Simulation summary

- RaLaCrTiO6 (F-43m): HSE06 sizes of the largest moments within atomic spheres (Cr) 2.42 μB
- triclinic Ti5Cr5La9CaO30 (P1, #1): HSE06 sizes of the largest moments within atomic spheres (Cr) 2.40 μB, sizes of the largest moments within atomic spheres (Ti) 0.64 μB
- monoclinic FeMnNa2O4 (P2/m, #10): HSE06 sizes of the largest moments within atomic spheres (Fe) 3.99 μB, sizes of the largest moments within atomic spheres (Mn) 3.36 μB, sizes of the largest moments within atomic spheres (O) 0.20 μB
- Ca3MnFe2O8 (P21): HSE06 sizes of the largest moments within atomic spheres (Fe) 3.93 μB, sizes of the largest moments within atomic spheres (Mn) 2.61 μB, sizes of the largest moments within atomic spheres (O) 0.16 μB
- orthorhombic CrMgRbF6 (Imma, #74): HSE06 sizes of the largest moments within atomic spheres (Cr) 2.42 μB
- triclinic MoHg3Se2F6 (P-1, #2): HSE06 sizes of the largest moments within atomic spheres (Mo) 1.09 μB
- cubic U3Ba4KO12 (Im-3m, #229): HSE06 sizes of the largest moments within atomic spheres (U) 0.81 μB
- orthorhombic UCs2F6 (Immm, #71): HSE06 sizes of the largest moments within atomic spheres (U) 1.69 μB
- Cu2VO4(OH) (P212121): HSE06 sizes of the largest moments within atomic spheres (Cu) 0.77 μB
- triclinic Mn2P3O10 (P-1, #2): HSE06 sizes of the largest moments within atomic spheres (Mn) 4.12 μB
- tavorite lithium nickel fluorosulfate: HSE06 sizes of the largest moments within atomic spheres (Ni) 1.74 μB
- orthorhombic VNiK2Se4 (Fddd, #70): HSE06 sizes of the largest moments within atomic spheres (Ni) 0.95 μB, sizes of the largest moments within atomic spheres (V) 0.25 μB
- CsAgBiF6 (P1): HSE06 sizes of the largest moments within atomic spheres (Ag) 0.59 μB, sizes of the largest moments within atomic spheres (F) 0.14 μB
- tetragonal MnCa4O5 (I4/m, #87): HSE06 sizes of the largest moments within atomic spheres (Mn) 4.34 μB
- monoclinic FeSCl7 (P21/c, #14): HSE06 sizes of the largest moments within atomic spheres (Fe) 3.93 μB, sizes of the largest moments within atomic spheres (Cl) 0.15 μB
- monoclinic PtCuLi2O4 (P2/m, #10): HSE06 sizes of the largest moments within atomic spheres (Cu) 0.72 μB, sizes of the largest moments within atomic spheres (O) 0.14 μB
- monoclinic nickel(II) diselenite (C2/c, #15): HSE06 sizes of the largest moments within atomic spheres (Ni) 1.70 μB
- monoclinic Mn4NiO8 (C2/m, #12): HSE06 sizes of the largest moments within atomic spheres (Mn) 3.32 μB, sizes of the largest moments within atomic spheres (Ni) 1.68 μB
- hexagonal NH4VBr3 (P63, #173): HSE06 sizes of the largest moments within atomic spheres (V) 2.54 μB
- monoclinic Cu5Y2Ba4O14 (Cm, #8): HSE06 sizes of the largest moments within atomic spheres (Cu) 0.61 μB
- NaUVO5 (C2/c): HSE06 sizes of the largest moments within atomic spheres (U) 0.93 μB, sizes of the largest moments within atomic spheres (V) 0.70 μB
- cubic Mn3BiO8 (P4332, #212): HSE06 sizes of the largest moments within atomic spheres (Mn) 2.61 μB, sizes of the largest moments within atomic spheres (O) 0.13 μB
- FeGaO3 (P1): HSE06 sizes of the largest moments within atomic spheres (Fe) 3.95 μB, sizes of the largest moments within atomic spheres (O) 0.24 μB [measured: FeGaO3 (Pna21): ordered moment = 4.5 μB (for Fe, Fe2 site)]
- tetragonal HgCu2Ba3O6 (P4/mmm, #123): HSE06 sizes of the largest moments within atomic spheres (Cu) 0.65 μB